Compound & Symmetry & System & Method & Remark & Result & experimental value \\
\hline
wurtzite BeO & P63mc & (Li_Be–Li_Be) defect complex & PBE0 & - & transition level above valence band (-1/-2) 2.52 eV & - \\
nickel titanium tin selenide NiTiSnSe3 & P21/m & - & r2SCAN+rVV10 & - & quadrupole coupling size (Ti) 12.0 MHz; highest NQR line (Ti) 2.56 MHz; field gradient Vzz (Sn) -12.8 ×10²¹ V/m²; field gradient's asymmetry (Sn) 0.77 & - \\
ZrGeO4 & I41/a & -0.8% biaxial strain in the (100) plane & DFT-HSE06 & without LO-TO splitting & highest zone-center phonon frequency 815 cm-1 & unstrained ZrGeO4 (I41/a): highest zone-centre phonon = 802 cm⁻¹ (powder, Raman spectroscopy) \\
film of BAs(111)A (F-43m) on TiO2(110) (P42/mnm), lattice match 2 & - & - & r2SCAN+rVV10 & - & work of separation 1.65 J/m²; shortest distance across 1.38 Å; interface dipole -0.575 eV & - \\
film of MgTiO3(01-12) (R-3) on Ta3N5(110) (Cmcm) & - & - & r2SCAN+rVV10 & - & work of separation 1.63 J/m²; shortest distance across 1.94 Å; interface dipole -0.604 eV & - \\
intermetallic SrCo2In5 & Immm & - & DFT-r2SCAN & - & mean Bader basin volume (Sr) 21.2 Å³; mean Bader basin volume (Co) 18.1 Å³; mean Bader basin volume (In) 24.9 Å³ & - \\
intermetallic Sr3Mg7Ga4 & C2/m & - & DFT-r2SCAN & - & elastic constant (C11) 78.2 GPa; elastic constant (C12) 20.2 GPa; elastic constant (C13) 15.6 GPa; elastic constant (C22) 84.1 GPa; elastic constant (C23) 26.1 GPa; elastic constant (C33) 66.9 GPa & - \\
NaCl-type LiH & - & point defect Na_Li, in the growth that favours it most & r2SCAN with HSE06 band edges & - & formation energy with Fermi level in mid gap 0.58 eV & - \\
intermetallic Zr5Ni2Pt & I4/mcm & - & DFT-r2SCAN & - & mean Bader charge (Zr) 1.22 e; mean Bader charge (Ni) -1.65 e; mean Bader charge (Pt) -2.78 e & - \\
GeSi7C2 & R3m & at 2 GPa & DFT-HSE06 & - & density of states within about 0.2 eV of the Fermi level 0.041 states/eV per atom & - \\
Al2SrSiS6 & C2/c & - & r2SCAN+rVV10 & - & elastic constant (C44) 4.0 GPa; elastic constant (C55) 24.1 GPa; elastic constant (C66) 21.7 GPa; elastic constant (C15) 9.6 GPa; elastic constant (C25) 8.4 GPa; elastic constant (C35) -3.9 GPa & - \\
magnesium nickel germanide MgNi15Ge4 & P4/mmm & - & DFT-r2SCAN & - & plasma frequency 2.13 eV; rms Fermi velocity 1.88 ×10⁵ m/s; resistivity times mean free path 24.8 ×10⁻¹⁶ Ω m²; lowest plasma frequency 1.58 eV; highest plasma frequency 2.36 eV; resistivity times mean free path along best axis 20.1 ×10⁻¹⁶ Ω m² & - \\
beta-Sb2Te3 & - & - & r2SCAN+rVV10 & - & absorption of a small sphere in water (400 to 700 nm) 6.8 μm²/μm³; absorption of a small sphere in water (700 to 1350 nm) 1.6 μm²/μm³ & - \\
Na3ThPu2Se6 & C2/m & - & DFT-HSE06 & - & calculated band gap 0.37 eV & - \\
lanthanum cobalt germanide LaCoGe2 & Cmcm & - & DFT-r2SCAN & - & rms displacement along one axis at 298 K (La) 0.077 Å; rms displacement along one axis at 298 K (Co) 0.084 Å; rms displacement along one axis at 298 K (Ge) 0.085 Å & - \\
a-Si3N4 & - & point defect Br_N, mean over sites & DFT-HSE06 & this method failed its lab check in oxides; a learned potential made the glass & transition level above valence band (0/-1) 2.93 eV; transition level below conduction band (0/-1) 1.28 eV; transition level above valence band (+2/0) 2.02 eV; transition level below conduction band (+2/0) 2.19 eV & - \\
intermetallic Nb6MnGa2 & P-62m & - & DFT-r2SCAN & - & volume 16.8 Å³/atom & - \\
cesium thallium chromium oxide CsTlCrO4 & P21/m & - & r2SCAN + SOC & - & valence spin splitting 0.00 meV; valence spin splitting coefficient α 0.00 eV Å; conduction spin splitting 0.00 meV; conduction spin splitting coefficient α 0.00 eV Å & - \\
Sr3LaP3 & P213 & holes & HSE06 + SOC & - & Seebeck coefficient at 600 K (doping 1e+18 per cm³) 558 μV/K; Seebeck coefficient at 600 K (doping 1e+19 per cm³) 362 μV/K; Seebeck coefficient at 600 K (doping 1e+20 per cm³) 183 μV/K; Seebeck coefficient at 600 K (doping 1e+21 per cm³) 47 μV/K & - \\
wolframite WNiO4 & - & - & DFT-HSE06 & not the ground state & volume 10.7 Å³/atom & volume = 10.65 Å³/atom (diffraction) \\
BaAgScSe3 & P21/m & - & r2SCAN+rVV10 & - & highest phonon frequency 276 cm-1; highest longitudinal phonon frequency at gamma 276 cm-1; mean phonon frequency 128 cm-1; Debye temperature of the mean phonon frequency 245 K; widest phonon gap 0 cm-1; zero point energy 23.8 meV/atom & - \\
Co4Al3Ge & Pmmm & - & DFT-r2SCAN & - & states at the Fermi level per eV per atom of its element (Co 3d) 0.32; states at the Fermi level per eV per atom of its element (Al 3p) 0.12; states at the Fermi level per eV per atom of its element (Ge 4s) 0.028; states at the Fermi level per eV per atom of its element (Ge 4p) 0.14 & - \\
rubidium mercury selenide Rb6HgSe4 & P63mc & (10-10)-oriented surface, Rb termination above 2 Rb, from the bulk band edges & DFT-HSE06 & - & surface ionization energy 3.26 eV & - \\
calcium zinc germanide CaZnGe & P63/mmc & (0001)-oriented surface, a half layer of Ca termination above ZnGe & DFT-r2SCAN & - & tensile surface stress averaged over directions -0.5 N/m & - \\